Experiment gives PbMoO4 (I41/a) a volume of 14.88 Å³/atom (diffraction). Within PET-OMAD-S (machine-learned potential), scheelite-type lead molybdate is found to have a volume of 14.7 A^3/atom.

In experiments on Ge2SSe (alloy, Pnma), the band gap is 1.38 eV (polarised absorption and photoreflectance). orthorhombic Ge$_{2}$SSe in Pmc2$_{1}$ was studied in HSE06@PBE, where its calculated bandgap energy equals 1.44 eV.

Within HSE06+D3, monoclinic Hg$_{3}$S$_{2}$ in C2 is found to have a volume of 24.0 A^3/atom.

monoclinic K$_{2}$Sr$_{2}$PbO$_{5}$ in C2/m was studied in a learned potential, quasi-harmonic to first order, on a structure that the potential relaxed and DFT didn't, where its direction-averaged linear CTE at 300 K (MLIP) equals 14.8 ppm/°C, its mean α$_{L}$ (ML potential, 300–1000 K) equals 16.0 ppm/°C, its Grüneisen γ (300 K, ML potential) equals 1.39 and its MLIP-predicted isochoric thermal pressure coefficient at 300 K equals 3.11 MPa/K.

Within r2SCAN meta-GGA, orthorhombic CrNiRh in Pmma is found to have a formation energy of -0.06 eV atom⁻¹.

As measured, YS2 (phase not stated) has a density of 4.25 g/cm³. monoclinic yttrium disulfide in P2$_{1}$/c was studied in DFT (PBE), where its ρ$_{calc}$ equals 4.19 g/cm3, its E$_{compound}$ − E$_{competing}$ phases equals 27 meV/atom and its cohesion energy equals 5.18 eV atom⁻¹.

cubic TiRhBi in F$\bar{4}$3m was studied in r2SCAN meta-GGA, where its modulus of rigidity equals 46 GPa and its E-modulus equals 124 GPa.

Experiment gives GaAs (F-43m) a hole mass of 0.48 m_e. gallium arsenide was studied in PBE+D3 (remark: doubtful: the gap is so narrow that the bands may be inverted), where its direction-averaged hole mass m$_{h}$ (harmonic mean) equals 0.044 mₑ.

Within DFT (PBE), antifluorite sodium oxide (under uniaxial strain of -2% in the [001] direction) is found to have a calculated direct gap E$_{g}$,dir of 2.035 eV.

When NaI (Fm-3m) is measured, the density is 3.667 g/cm³ and the cohesive energy is 2.6 eV per atom (from formation heats). Within DFT (PBE), hexagonal sodium iodide in P6$_{3}$mc is found to have a ρ$_{calc}$ of 2.72 g/cm3 and a cohesion energy of 2.43 eV atom⁻¹.

tetragonal Pb$_{2}$TiSnO$_{6}$ in I4mm was studied in a calculation of effective masses (r2SCAN on HSE06's structure, without spin-orbit coupling), where its minimum eigenvalue of the hole effective-mass tensor equals 0.57 mₑ, its largest principal effective mass of holes equals 1.57 mₑ, its energy separation between the highest and second-highest valence bands at the VBM k-point equals 0.33 eV, its minimum interband spacing to the next-higher band over near-edge electron states equals 0.13 eV and its smallest separation ΔE$_{min}$ to the next band for near-edge hole states equals 0.25 eV.

Within PBEsol+DMFT at 600 K, orthorhombic Sr$_{7}$V$_{2}$H$_{2}$O$_{9}$ in Immm (double counting: following, kelvin: 600) is found to have a proportion of states on the magnetic ions at the poorer edge of the DMFT band gap, defined as 0 if the gap is absent or set by a broad band of 0.0 %.

rhombohedral Y$_{2}$Rh$_{3}$Si in R$\bar{3}$m was studied in r2SCAN meta-GGA, where its formation energy equals -1.00 eV atom⁻¹.

Experiment gives Sb2TeSe2 (R3m) a volume of 28.79 Å³/atom (diffraction). Within rev-vdW-DF2, monoclinic Sb$_{2}$TeSe$_{2}$ in Cm is found to have a volume of 29.4 A^3/atom.

Within phonons alone in r2SCAN, at 300 K, hexagonal BaPdAs in P$\bar{6}$m2 is found to have an electronic mean free path ℓ at T = 300 K calculated with r²SCAN of 5.8 nm.

Within r2SCAN+U, NeCoF3 in Cmmm is found to have a maximum local magnetic moment of 3.13 μ_B, a saturation magnetization of 0.00 T and an energy by which FM order is favored over the best competing order of -229 meV per magnetic atom.